First-principles data

At the PBEsol level, zinc-blende gallium phosphide ((001)-plane biaxial strain: -0.75%) shows a density of 4.192 g/cm³, a mean distance to the nearest neighbour of 2.349 Å, a shortest distance from P to its first shell of neighbours of 2.349 Å, a longest distance from P to its first shell of neighbours of 2.349 Å and a strain normal to the (001) plane of 0.666 %. Experimentally, unstrained GaP (F-43m) has a density of 4.1297 g/cm³ (single crystal, 300 K).
At the HSE06+D3 level, PPtSb in P2_13, no. 198 shows a computed band gap of 0.93 eV.
At the r2SCAN level, AsBeGaTe in P1, no. 1 shows an energy of formation of -0.44 eV/atom.
At the r2SCAN level, HfSi2Ti in P4/mmm, no. 123 shows a resistivity times mean free path, ρλ (in the basal plane) of 41.92 10⁻¹⁶ Ω m² and a resistivity times mean free path, ρλ (along c) of 43.15 10⁻¹⁶ Ω m².
According to PET-OMAD-S (machine-learned potential), C2VW in P-6m2, no. 187 has a bulk modulus of 276 GPa.
At the SevenNet-0 (machine-learned potential) level, Co8TaTi2W in R3m, no. 160 ((0001)-plane biaxial strain: +2%) shows an energy relative to the unstrained cell of 8.685 meV/atom and a mean in-plane stress, positive in tension of 5.452 GPa.
At the r2SCAN level, B4Cu4S7 in C2, no. 5 shows a density of 4.22 g/cm³ and a cohesive energy of 4.30 eV/atom.
At the PBE level, Mn2PrSi2 in I4/mmm, no. 139 (remark: 4f moments left out) shows a largest atomic moment of 1.93 μB, a magnetisation of 0.00 T, a size of the spin polarisation at Fermi level of 0.0 % and a lead of parallel spins over the best other order of -12 meV per magnetic atom.
At the PBE+D3(BJ) level, Sr incorporated on the K sublattice in potassium tetrafluoroaluminate in I-4m2, no. 119 (on 1 of 8 sublattice sites) (remark: doubtful: it includes the strain energy of another functional's geometry) shows a substitution energy of 1.07 eV.
At the HSE06@PBE level, S3SeW2 in Pm, no. 6 shows a computed band gap of 1.36 eV.
At the r2SCAN level, diplatinum silicide in I4/mmm, no. 139 (at 2 GPa) shows a density of states within about 0.2 eV of the Fermi level of 0.236 states/eV per atom, a mean Fermi velocity of 11.14 10⁵ m/s, a Drude plasma energy (mean over directions) of 7.405 eV, a Drude plasma energy (in the basal plane) of 6.181 eV, a Drude plasma energy (along c) of 9.385 eV and a resistivity times mean free path, ρλ (mean over directions) of 10.91 10⁻¹⁶ Ω m².
According to BEEF-vdW, silver chromium diselenide in P6_3mc, no. 186 (remark: the magnetic order is undecided) has a largest atomic moment of 2.94 μB, a magnetisation of 0.39 T and a lead of parallel spins over the best other order of 0.0 meV per magnetic atom. As measured, AgCrSe2 (hexagonal delafossite-type, polar R3m) has a saturation moment per atom of 0.7 μB (single crystal, in a saturating field, pulsed-field magnetization). As measured, AgCrSe2 (layered R3m, ordered Ag) has an ordered moment of 2.58 μB (for Cr, 1.5 K, neutron powder diffraction).